We ran r²SCAN on MgInCr4Se8 (F-43m) and found that its calculated electronic band gap is 0.0 eV. We ran HSE03 on the (100) facet of MgAg2Cu (I4/mmm) (film thickness 10.0 Å) and found that its calculated electronic band gap is 0.0 eV. We ran HSE on Cs3La2US6 (C2/m) and found that its calculated electronic band gap is 0.9 eV. We ran HSE on Y5Si3N9 (Cmce) and found that its calculated electronic band gap is 3.0 eV. We ran an optimally tuned hybrid with spin-orbit coupling on orthorhombic Y2TiO5 (Pnma) and found that its calculated electronic band gap is 6.0 eV. When NbSTe (Cm) (under 3 GPa) is calculated with rVV10, the calculated electronic band gap is 0.0 eV. We ran HSE on GdScH2Br4 (P-6m2) and found that its calculated electronic band gap is 3.7 eV. We ran HSE on La2MgNiO6 (R-3) and found that its calculated electronic band gap is 2.8 eV. When FePdPt6 (P4/mmm) is calculated with HSE, the calculated electronic band gap is 0.0 eV. When K5AuSb2 (R-3m) is calculated with HSE, the calculated electronic band gap is 1.6 eV. We ran HSE on Cs3K2AgCl6 (C2/m) and found that its calculated electronic band gap is 4.8 eV. We ran r²SCAN on Sc4SnTe3 (Pm-3m) (with the lattice vectors of Sc4GeTe3) and found that its calculated electronic band gap is 0.0 eV. Measurements on S (orthorhombic, Fddd) find a band gap of 2.6 eV. When S (P4_2/mnm) is calculated with r2SCAN+D3(BJ), the calculated electronic band gap is 0.0 eV. We ran r2SCAN+rVV10 on Ba2HgMoO6 (Fm-3m) and found that its calculated electronic band gap is 2.2 eV. In experiments on WMoS4 (alloy, P63/mmc), the band gap is 1.4 eV (photoluminescence at ambient conditions). We ran GW (G0W0 from r2SCAN) on WMoS4 (Amm2) and found that its calculated electronic band gap is 1.5 eV. When ZrNb2Ti3Ge2Si (Amm2) (+2.4% biaxial strain in (010), no Poisson relaxation) is calculated with rMS-RPBEl, the calculated electronic band gap is 0.0 eV. We ran HSE12 on C4H16B5NO11 (P1) and found that its calculated electronic band gap is 7.7 eV. In the lab, KTaO3 (Pm-3m) shows a band gap of 3.57 eV (cubic perovskite, electroreflectance). We ran HSE06+D3 on cubic KTaO3 and found that its calculated electronic band gap is 3.6 eV. When YAs2O4Cl (P4212) is calculated with HSE, the calculated electronic band gap is 4.3 eV. When C2H4S2 (Pna2_1) (applied [010]–[100] shear of +0.75%) is calculated with HSE06+D3 (remark: doubtful: the cell may not be fully relaxed), the calculated electronic band gap is 3.1 eV. We ran mBEEF on Rb4Mg2SnSi (Amm2) (on the lattice of Cs4Mg2SnSi) and found that its calculated electronic band gap is 0.3 eV. In experiments on Ba3SiO (Pnma), the band gap is 0.62 eV (orthorhombic inverse perovskite, ceramic, 300 K, diffuse reflectance). We ran HSE on Ba3SiO (Pnma) and found that its calculated electronic band gap is 0.6 eV. When HfCu3SeS3 (R3m) is calculated with GGA-PBEsol, the calculated electronic band gap is 0.0 eV. We ran HSE on CaTeO4 (Pbcn) and found that its calculated electronic band gap is 4.3 eV. We ran HSE on TlLaZnSe3 (Cmcm) and found that its calculated electronic band gap is 2.5 eV. When NpMnCoP2 (I-4m2) is calculated with HSE, the calculated electronic band gap is 0.0 eV. We ran r2SCAN-L on Ge5C (Imm2) and found that its calculated electronic band gap is 0.0 eV. When Fr2RbBr3 (P-3m1) is calculated with HSE, the calculated electronic band gap is 5.2 eV. Experimentally, LaVO4 (monoclinic monazite, P21/c) has a band gap of 3.5 eV (powder). When zircon-type LaVO4 is calculated with HSEsol, the calculated electronic band gap is 4.7 eV. When orthorhombic Pb2MnWO6 (Pnma) is calculated with HSE, the calculated electronic band gap is 3.1 eV. We ran r²SCAN on TiNbZnSn (Pmmm) and found that its calculated electronic band gap is 0.0 eV. When Cd4As2I3 (Pa-3) (geometry optimized at the r²SCAN+rVV10 level) is calculated with G0W0 from HSE06, the calculated electronic band gap is 2.5 eV.